Calculated properties

At the PET-OMAD-S (machine-learned potential) level, tetragonal AgCuSr₂ (space group P4/mmm, No. 123) shows a polycrystalline shear modulus in the Voigt-Reuss-Hill approximation of 16.82 GPa, an E_VRH of 42.87 GPa, an elastic stiffness c11 of 53.52 GPa, an elastic stiffness c12 of 20.14 GPa, an elastic stiffness c13 of 21.04 GPa and an elastic stiffness c33 of 53.73 GPa.
According to rVV10, trigonal F₂N₂O₆Ti (space group P-3, No. 147) has a polycrystalline shear modulus in the Voigt-Reuss-Hill approximation of 29.47 GPa, an E_VRH of 67.93 GPa, an elastic stiffness c11 of 120.7 GPa, an elastic stiffness c12 of 13.46 GPa and an elastic stiffness c13 of 17.97 GPa.
According to PET-OMat-S (machine-learned potential), ZrTiSn2C4 (space group P3m1) has a polycrystalline shear modulus in the Voigt-Reuss-Hill approximation of 48.70 GPa, an E_VRH of 130.0 GPa, an elastic stiffness c11 of 228.7 GPa, an elastic stiffness c12 of 98.54 GPa, an elastic stiffness c13 of 73.01 GPa and an elastic stiffness c33 of 234.8 GPa.
According to SevenNet-0 (machine-learned potential), BaCaMnZn2As2O2 (space group I4mm) has a polycrystalline shear modulus in the Voigt-Reuss-Hill approximation of 22.82 GPa, an E_VRH of 60.54 GPa, an elastic stiffness c11 of 106.4 GPa, an elastic stiffness c12 of 56.71 GPa, an elastic stiffness c13 of 35.12 GPa and an elastic stiffness c33 of 73.64 GPa.
According to MACE-MPA-0 (machine-learned potential), tetragonal BaGaSr₂ (space group P4/mmm, No. 123) has a polycrystalline shear modulus in the Voigt-Reuss-Hill approximation of 11.56 GPa, an E_VRH of 28.93 GPa, an elastic stiffness c11 of 43.81 GPa, an elastic stiffness c12 of 7.41 GPa, an elastic stiffness c13 of 12.54 GPa and an elastic stiffness c33 of 25.27 GPa.
According to PET-MAD-S 1.6 (machine-learned potential), orthorhombic MoNb₁₁ (space group Immm, No. 71) has a polycrystalline shear modulus in the Voigt-Reuss-Hill approximation of 16.04 GPa, an E_VRH of 45.92 GPa, a ν_VRH of 0.432, a longitudinal wave velocity of the polycrystalline aggregate of 3.941 km s⁻¹, a polycrystalline transverse sound velocity of 1.367 km s⁻¹ and a θ_D from the mean sound velocity of 176.4 K.
According to PET-OMat-S (machine-learned potential), hexagonal AlIrSc (space group P-62m, No. 189) (remark: doubtful: it relaxed to a cell whose proportions differ from the given one's by over 8%) has a polycrystalline shear modulus in the Voigt-Reuss-Hill approximation of 24.65 GPa, an E_VRH of 69.67 GPa, an elastic stiffness c11 of 155.9 GPa, an elastic stiffness c12 of 118.3 GPa, an elastic stiffness c13 of 126.7 GPa and an elastic stiffness c33 of 150.4 GPa.
At the GAM level, cubic NbOsP (space group F-43m, No. 216) shows a polycrystalline shear modulus in the Voigt-Reuss-Hill approximation of 74.91 GPa, an E_VRH of 201.3 GPa, an elastic stiffness c11 of 279.6 GPa, an elastic stiffness c12 of 182.2 GPa, an elastic stiffness c44 of 100.0 GPa and a ν_VRH of 0.344.
At the PET-OMat-S (machine-learned potential) level, rhombohedral B₃In₄P₆Sb (space group R3m, No. 160) shows a polycrystalline shear modulus in the Voigt-Reuss-Hill approximation of 34.07 GPa, an E_VRH of 88.43 GPa, an elastic stiffness c11 of 106.2 GPa, an elastic stiffness c12 of 49.79 GPa, an elastic stiffness c13 of 44.83 GPa and an elastic stiffness c33 of 177.3 GPa.
At the PET-MAD-S 1.6 (machine-learned potential) level, tetragonal AsBa₂F₂SbZn₂ (space group P4mm, No. 99) shows a polycrystalline shear modulus in the Voigt-Reuss-Hill approximation of 26.60 GPa, an E_VRH of 67.37 GPa, an elastic stiffness c11 of 100.1 GPa, an elastic stiffness c12 of 17.62 GPa, an elastic stiffness c13 of 35.84 GPa and an elastic stiffness c33 of 59.42 GPa.
According to MACE-MPA-0 (machine-learned potential), tetragonal Bi₃La₂PdRh₄ (space group P-4m2, No. 115) has a polycrystalline shear modulus in the Voigt-Reuss-Hill approximation of 19.76 GPa, an E_VRH of 55.21 GPa, an elastic stiffness c11 of 106.1 GPa, an elastic stiffness c12 of 82.13 GPa, an elastic stiffness c13 of 77.29 GPa and an elastic stiffness c33 of 119.2 GPa.
According to EAM (force field), rhombohedral AgMo (space group R-3m, No. 166) has a polycrystalline shear modulus in the Voigt-Reuss-Hill approximation of 38.67 GPa, an E_VRH of 105.6 GPa, a relative energy vs. the Pmma polymorph of -129.5 meV per atom, a ν_VRH of 0.365, a longitudinal wave velocity of the polycrystalline aggregate of 4.327 km s⁻¹ and a polycrystalline transverse sound velocity of 1.994 km s⁻¹.
According to PET-MAD-S 1.6 (machine-learned potential), Ta5VSn6 (space group C2/m) has a polycrystalline shear modulus in the Voigt-Reuss-Hill approximation of 67.78 GPa, an E_VRH of 170.5 GPa, a highest Γ-point phonon frequency of the simulation cell of 262.0 cm^-1, a formation energy referenced to the P6/mmm phases of VSn and TaSn of 17.04 meV per atom, a ν_VRH of 0.258 and a longitudinal wave velocity of the polycrystalline aggregate of 4.499 km s⁻¹.
At the PBEsol level, monoclinic NiP₂ shows a polycrystalline shear modulus in the Voigt-Reuss-Hill approximation of 71.39 GPa, an E_VRH of 179.1 GPa, a relative energy (pyrite phase = 0) of 52.08 meV per atom, a ν_VRH of 0.254 and a longitudinal wave velocity of the polycrystalline aggregate of 6.790 km s⁻¹.
According to PET-OMat-S (machine-learned potential), orthorhombic BaMoO₄ (space group Cmcm, No. 63) has a polycrystalline shear modulus in the Voigt-Reuss-Hill approximation of 11.89 GPa, an E_VRH of 32.08 GPa, a ν_VRH of 0.348, a longitudinal wave velocity of the polycrystalline aggregate of 3.524 km s⁻¹, a polycrystalline transverse sound velocity of 1.699 km s⁻¹ and a θ_D from the mean sound velocity of 209.6 K. Experiment gives BaMoO4 (I41/a) a Debye temperature of 295 K (calorimetric, relaxation calorimetry at very low temperatures).
At the EAM (force field) level, orthorhombic Pt₅Zr (space group Cmmm, No. 65) shows a polycrystalline shear modulus in the Voigt-Reuss-Hill approximation of 18.16 GPa, an E_VRH of 52.63 GPa, a ν_VRH of 0.449, a longitudinal wave velocity of the polycrystalline aggregate of 3.308 km s⁻¹, a polycrystalline transverse sound velocity of 1.008 km s⁻¹ and a θ_D from the mean sound velocity of 134.3 K.
At the MACE-MPA-0 (machine-learned potential) level, orthorhombic Fe₃Ti₅ (space group Cmmm, No. 65) shows a polycrystalline shear modulus in the Voigt-Reuss-Hill approximation of 65.68 GPa, an E_VRH of 173.1 GPa, a ν_VRH of 0.318, a longitudinal wave velocity of the polycrystalline aggregate of 6.344 km s⁻¹, a polycrystalline transverse sound velocity of 3.277 km s⁻¹ and a θ_D from the mean sound velocity of 455.3 K.
According to SevenNet-0 (machine-learned potential), tetragonal Hf₂OZr₂ (space group P4/mmm, No. 123) has a polycrystalline shear modulus in the Voigt-Reuss-Hill approximation of 59.22 GPa, an E_VRH of 156.8 GPa, an elastic stiffness c11 of 248.1 GPa, an elastic stiffness c12 of 106.9 GPa, an elastic stiffness c13 of 105.8 GPa and an elastic stiffness c33 of 205.2 GPa.
According to PET-OMat-S (machine-learned potential), Hf2ZnGa (space group Amm2) has a polycrystalline shear modulus in the Voigt-Reuss-Hill approximation of 61.33 GPa, an E_VRH of 155.9 GPa, a ν_VRH of 0.271, a longitudinal wave velocity of the polycrystalline aggregate of 4.206 km s⁻¹, a polycrystalline transverse sound velocity of 2.357 km s⁻¹ and a θ_D from the mean sound velocity of 295.3 K.
At the MACE-MPA-0 (machine-learned potential) level, BaPtP2 (space group P2/m) shows a polycrystalline shear modulus in the Voigt-Reuss-Hill approximation of 30.49 GPa, an E_VRH of 80.36 GPa, a ν_VRH of 0.318, a longitudinal wave velocity of the polycrystalline aggregate of 4.058 km s⁻¹, a polycrystalline transverse sound velocity of 2.097 km s⁻¹ and a θ_D from the mean sound velocity of 243.6 K.
According to PET-OMat-S (machine-learned potential), monoclinic AuCa₂Zn₃ (space group Cm, No. 8) has a polycrystalline shear modulus in the Voigt-Reuss-Hill approximation of 20.03 GPa, an E_VRH of 52.41 GPa, a ν_VRH of 0.308, a longitudinal wave velocity of the polycrystalline aggregate of 3.455 km s⁻¹, a polycrystalline transverse sound velocity of 1.819 km s⁻¹ and a θ_D from the mean sound velocity of 217.3 K.
According to PET-MAD-S 1.6 (machine-learned potential), trigonal Ag₂GaO₄Tl (space group P-3m1, No. 164) has a polycrystalline shear modulus in the Voigt-Reuss-Hill approximation of 25.50 GPa, an E_VRH of 71.49 GPa, an elastic stiffness c11 of 154.1 GPa, an elastic stiffness c12 of 84.21 GPa, an elastic stiffness c13 of 84.19 GPa and an elastic stiffness c33 of 341.6 GPa.
According to PET-MAD-S 1.6 (machine-learned potential), monoclinic AlIn₅Sb₆ (space group Pm, No. 6) has a polycrystalline shear modulus in the Voigt-Reuss-Hill approximation of 21.15 GPa, an E_VRH of 54.74 GPa, a ν_VRH of 0.294, a calculated Vickers hardness (empirical relation) of 3.193 GPa, a longitudinal wave velocity of the polycrystalline aggregate of 3.657 km s⁻¹ and a polycrystalline transverse sound velocity of 1.975 km s⁻¹.
According to rigid-ion Morse (force field), orthorhombic Ca₂O₄Zr (space group Pbam, No. 55) has a polycrystalline shear modulus in the Voigt-Reuss-Hill approximation of 65.20 GPa, an E_VRH of 168.3 GPa, a ν_VRH of 0.290, a longitudinal wave velocity of the polycrystalline aggregate of 7.313 km s⁻¹, a polycrystalline transverse sound velocity of 3.974 km s⁻¹ and a θ_D from the mean sound velocity of 554.0 K.
At the PBEsol level, rock-salt CaO (space group Fm-3m) shows a polycrystalline shear modulus in the Voigt-Reuss-Hill approximation of 80.11 GPa, an E_VRH of 195.3 GPa, an elastic stiffness c11 of 230.0 GPa, an elastic stiffness c12 of 58.69 GPa, an elastic stiffness c44 of 76.62 GPa and a ν_VRH of 0.219. As measured, it has a shear modulus of 81.2 GPa (cubic), a Young's modulus of 181 GPa (polycrystal, 273 K), a C11 of 223 GPa (NaCl type, single crystal, 298 K), a C12 of 59 GPa (NaCl type, single crystal, 298 K), a C44 of 80.6 GPa (lime, single crystal, 298 K) and a Poisson's ratio of 0.218 (rock salt, single crystal, 298 K, Hill average from single-crystal constants, ultrasonic pulse).
At the PET-OMAD-S (machine-learned potential) level, Pd2P (space group Fm-3m) shows a polycrystalline shear modulus in the Voigt-Reuss-Hill approximation of 37.71 GPa, an E_VRH of 105.8 GPa, an elastic stiffness c11 of 224.8 GPa, an elastic stiffness c12 of 161.1 GPa, an elastic stiffness c44 of 42.22 GPa and a ν_VRH of 0.403.
At the PET-OMAD-S (machine-learned potential) level, half-Heusler CuMgSb shows a polycrystalline shear modulus in the Voigt-Reuss-Hill approximation of 36.74 GPa, an E_VRH of 93.47 GPa, an elastic stiffness c11 of 104.9 GPa, an elastic stiffness c12 of 50.00 GPa, an elastic stiffness c44 of 44.66 GPa and a highest Γ-point phonon frequency of the simulation cell of 234.9 cm^-1.
According to HSE06+D3(BJ), Nb3S2 (space group I4/mmm) has a polycrystalline shear modulus in the Voigt-Reuss-Hill approximation of 101.1 GPa, an E_VRH of 251.6 GPa, an elastic stiffness c11 of 373.6 GPa, an elastic stiffness c12 of 144.3 GPa, an elastic stiffness c13 of 84.76 GPa and an elastic stiffness c33 of 198.8 GPa.
At the EAM (force field) level, tetragonal CoCuTi₂ (space group I4/mmm, No. 139) shows a polycrystalline shear modulus in the Voigt-Reuss-Hill approximation of 39.49 GPa, an E_VRH of 106.8 GPa, an elastic stiffness c11 of 156.2 GPa, an elastic stiffness c12 of 83.10 GPa, an elastic stiffness c13 of 116.7 GPa and an elastic stiffness c33 of 144.3 GPa.
At the r2SCAN level, CaAsN (space group P21/m) shows a polycrystalline shear modulus in the Voigt-Reuss-Hill approximation of 36.67 GPa, an E_VRH of 93.11 GPa, a ν_VRH of 0.269, a longitudinal wave velocity of the polycrystalline aggregate of 5.480 km s⁻¹, a polycrystalline transverse sound velocity of 3.079 km s⁻¹ and a θ_D from the mean sound velocity of 385.9 K.
According to PET-OMAD-S (machine-learned potential), InAl3As2Sb2 (space group R3m) has a polycrystalline shear modulus in the Voigt-Reuss-Hill approximation of 27.60 GPa, an E_VRH of 70.84 GPa, an elastic stiffness c11 of 96.98 GPa, an elastic stiffness c12 of 35.86 GPa, an elastic stiffness c13 of 30.58 GPa and an elastic stiffness c33 of 102.8 GPa.
According to Stillinger-Weber (force field), Cd5ZnS5Se (space group Cm) has a polycrystalline shear modulus in the Voigt-Reuss-Hill approximation of 39.07 GPa, an E_VRH of 97.14 GPa, a ν_VRH of 0.243, a longitudinal wave velocity of the polycrystalline aggregate of 4.843 km s⁻¹, a polycrystalline transverse sound velocity of 2.821 km s⁻¹ and a θ_D from the mean sound velocity of 321.1 K.